DFT results

r2SCAN+U+rVV10 run on VOCl (Pmmn) finished: Néel point = 33 K, magnetic transition temperature (MFA) = 83 K, asymptotic Curie temperature = -29 K, magnon bandwidth W = 27 meV, maximum magnon velocity = 11 km s⁻¹; vs experiment: Néel temperature 80.5 K (orthorhombic)
PBE+D3 run on BaV2O6·H2O (P2_12_12_1, #19) finished: elastic stiffness constant C33 = 36.6 GPa, elastic stiffness constant C44 = 13.9 GPa, elastic stiffness constant C66 = 25.5 GPa
a dielectric-dependent hybrid + SOC run on interface of Sr0.5Pb0.5Zr0.75Ti0.25O3 with CaZr0.75Hf0.25O3, (001) orientation, at the in-plane lattice constant of Sr0.5Pb0.5Zr0.75Ti0.25O3 finished: valence band discontinuity ΔEv (positive if higher in Sr0.5Pb0.5Zr0.75Ti0.25O3) = 1.225 eV, theoretical band gap of Sr0.5Pb0.5Zr0.75Ti0.25O3 = 3.391 eV, theoretical band gap of CaZr0.75Hf0.25O3 = 6.142 eV
r2SCAN+U run on InCrWO6 (P-31c) finished: In 5s electron count per atom (filled states) = 0.5, occupied In 5s band center relative to the valence band maximum = -6.11 eV, In 5p electron count per atom (filled states) = 0.7, occupied In 5p band center relative to the valence band maximum = -4.71 eV, Cr 3d electron count per atom (filled states) = 4.1, occupied Cr 3d band center relative to the valence band maximum = -2.10 eV
r2SCAN+U run on BaLa2Fe2O7 (P42/mnm), (112) surface finished: surface energy = 1.2 J/m^2
r2SCAN+rVV10 run on Pm-3m ScAl3(111) on Cmc21 Ge2ON2(100) finished: d_min (film–substrate) = 1.90 Å, interface dipole Δ = -2.93 eV
r²SCAN run on BaSrAuGe3 (Fmmm) finished: Fermi-level density of states = 0.15 per eV per atom
GGA-PBEsol run on epsilon-Ti2N finished: bulk resistivity at room temperature = 20 μΩ cm
r2SCAN+rVV10 run on La4Ni3Sb8 (I-42m, #121) finished: La 5d electron count per atom (filled states) = 2.3, normalized first moment of the occupied La 5d projected density of states about EF = -2.59 eV, La 4f electron count per atom (filled states) = 0.2, normalized first moment of the occupied La 4f projected density of states about EF = -1.70 eV, Ni 3d electron count per atom (filled states) = 8.9, normalized first moment of the occupied Ni 3d projected density of states about EF = -1.82 eV
r2SCAN shifted to the HSE06 gap run on Tl6PoO6 (R-3, #148) finished: no(589 nm) = 2.99, n (E ∥ c, λ = 589 nm) = 2.88
r²SCAN run on SrAg2In5 (Immm, #71) finished: absorptive part of the interband relative permittivity at 3 eV = 11, absorptive part of the interband relative permittivity at 5 eV = 2.5
r2SCAN+D4 run on cubic BaSnO3 finished: V/N = 14 Å^3/atom; vs experiment: volume 13.87 Å³/atom (diffraction)